Li3Ga2 in R-3m by PBEsol → ρ<sub>ab</sub> (phonon-limited, 300 K) 10.52 μΩ·cm, phonon resistivity ρ<sub>ph</sub> parallel to c at T = 300 K 14.66 μΩ·cm, EPC constant λ 0.343, 300 K electron mean free path 13.36 nm
YB<sub>2</sub> in P6/mmm, in the ScB<sub>2</sub> lattice by r²SCAN → ρ<sub>ab</sub> (phonon-limited, 300 K) 14.91 μΩ·cm, phonon resistivity ρ<sub>ph</sub> parallel to c at T = 300 K 19.89 μΩ·cm, EPC constant λ 0.618, 300 K electron mean free path 7.704 nm; vs measured: unstrained YB2 (AlB2 type, P6/mmm): resistivity 39 μΩ cm (single crystal, in the basal plane); unstrained YB2 (phase not stated): resistivity 39 μΩ cm (298 K, probably sintered sample)
V in Im-3m, ε_[001] = +1.5%, uniaxial by PBEsol → ρ<sub>ab</sub> (phonon-limited, 300 K) 24.18 μΩ·cm, phonon resistivity ρ<sub>ph</sub> parallel to c at T = 300 K 24.66 μΩ·cm, 300 K electron mean free path 1.593 nm; vs measured: unstrained V (bcc, Im-3m): resistivity 19.5 μΩ cm (293 K), resistivity 20 μΩ cm (300 K)
NbRu<sub>2</sub>Ir in P4/mmm by PBEsol → ρ<sub>ab</sub> (phonon-limited, 300 K) 10.54 μΩ·cm, phonon resistivity ρ<sub>ph</sub> parallel to c at T = 300 K 10.06 μΩ·cm, EPC constant λ 0.554, 300 K electron mean free path 7.110 nm
YAuSn in P63mc by PBEsol (remark: doubtful) → ρ<sub>ab</sub> (phonon-limited, 300 K) 34.26 μΩ·cm, phonon resistivity ρ<sub>ph</sub> parallel to c at T = 300 K 94.55 μΩ·cm, EPC constant λ 0.111, 300 K electron mean free path 28.05 nm
B2 CoAl, biaxially strained by +0.75% in the (111) plane by PBEsol → ρ<sub>ab</sub> (phonon-limited, 300 K) 3.955 μΩ·cm, phonon resistivity ρ<sub>ph</sub> parallel to c at T = 300 K 3.883 μΩ·cm, EPC constant λ 0.065, 300 K electron mean free path 61.79 nm; vs measured: unstrained CoAl (Pm-3m): resistivity 16.6 μΩ cm
hcp Mg by PBEsol → ρ<sub>ab</sub> (phonon-limited, 300 K) 4.011 μΩ·cm, phonon resistivity ρ<sub>ph</sub> parallel to c at T = 300 K 3.425 μΩ·cm, EPC constant λ 0.239, 300 K electron mean free path 26.31 nm; vs measured: resistivity 4.5 μΩ cm (hexagonal, single crystal, in the basal plane, 298 K), resistivity 3.78 μΩ cm (single crystal, along c, 293 K), electron–phonon coupling constant 0.35 (recommended thermodynamic lambda)
rocksalt LaS in Fm-3m, +2% (001) biaxial strain, out-of-plane dimension fixed by r²SCAN → ρ<sub>ab</sub> (phonon-limited, 300 K) 23.30 μΩ·cm, phonon resistivity ρ<sub>ph</sub> parallel to c at T = 300 K 20.25 μΩ·cm, EPC constant λ 0.492, 300 K electron mean free path 5.483 nm; vs measured: unstrained LaS (Fm-3m): resistivity 25 μΩ cm (295 K); unstrained LaS (cubic, Fm-3m): resistivity 25 μΩ cm
rocksalt TiC in Fm-3m, ε_[111] = -0.5%, uniaxial by PBEsol → ρ<sub>ab</sub> (phonon-limited, 300 K) 12.49 μΩ·cm, phonon resistivity ρ<sub>ph</sub> parallel to c at T = 300 K 11.81 μΩ·cm, EPC constant λ 0.195, 300 K electron mean free path 22.45 nm; vs measured: unstrained TiC (Fm-3m): resistivity 60 μΩ cm (298 K); unstrained TiC (NaCl type, Fm-3m): resistivity 60 μΩ cm
Ta<sub>3</sub>TiC<sub>4</sub> in I4/mmm by PBEsol → ρ<sub>ab</sub> (phonon-limited, 300 K) 13.80 μΩ·cm, phonon resistivity ρ<sub>ph</sub> parallel to c at T = 300 K 16.59 μΩ·cm, EPC constant λ 0.579, 300 K electron mean free path 5.808 nm
body-centered cubic Mo, biaxially strained by -1.6% in the (001) plane by r²SCAN → ρ<sub>ab</sub> (phonon-limited, 300 K) 5.061 μΩ·cm, phonon resistivity ρ<sub>ph</sub> parallel to c at T = 300 K 5.113 μΩ·cm, EPC constant λ 0.419, 300 K electron mean free path 13.51 nm; vs measured: Mo (bcc, Im-3m): electron–phonon coupling constant 0.41 (by McMillan's formula, Coulomb pseudopotential taken as 0.13); unstrained Mo (bcc, Im-3m): resistivity 5.3 μΩ cm (bulk)
TiMoN<sub>2</sub> in P-6m2, in the HfMoN<sub>2</sub> lattice by PBEsol (remark: doubtful) → ρ<sub>ab</sub> (phonon-limited, 300 K) 110.8 μΩ·cm, phonon resistivity ρ<sub>ph</sub> parallel to c at T = 300 K 156.4 μΩ·cm, EPC constant λ 1.476, 300 K electron mean free path 1.043 nm
L12 TaCo3 in Pm-3m, +2% uniaxial strain along [001] by PBEsol → ρ<sub>ab</sub> (phonon-limited, 300 K) 12.48 μΩ·cm, phonon resistivity ρ<sub>ph</sub> parallel to c at T = 300 K 12.24 μΩ·cm, EPC constant λ 0.189, 300 K electron mean free path 8.955 nm
VWCN in P3m1 by PBEsol (remark: doubtful) → ρ<sub>ab</sub> (phonon-limited, 300 K) 22.93 μΩ·cm, phonon resistivity ρ<sub>ph</sub> parallel to c at T = 300 K 22.49 μΩ·cm, EPC constant λ 0.120, 300 K electron mean free path 15.63 nm
TaN in P63/mmc by r²SCAN → ρ<sub>ab</sub> (phonon-limited, 300 K) 19.33 μΩ·cm, phonon resistivity ρ<sub>ph</sub> parallel to c at T = 300 K 23.16 μΩ·cm, EPC constant λ 0.441, 300 K electron mean free path 8.788 nm; vs measured: TaN (hexagonal): resistivity 135 μΩ cm (293 K); TaN (ε, P-62m): resistivity 128 μΩ cm
ScAu<sub>2</sub> in I4/mmm by PBEsol → ρ<sub>ab</sub> (phonon-limited, 300 K) 9.100 μΩ·cm, phonon resistivity ρ<sub>ph</sub> parallel to c at T = 300 K 10.86 μΩ·cm, EPC constant λ 0.161, 300 K electron mean free path 17.27 nm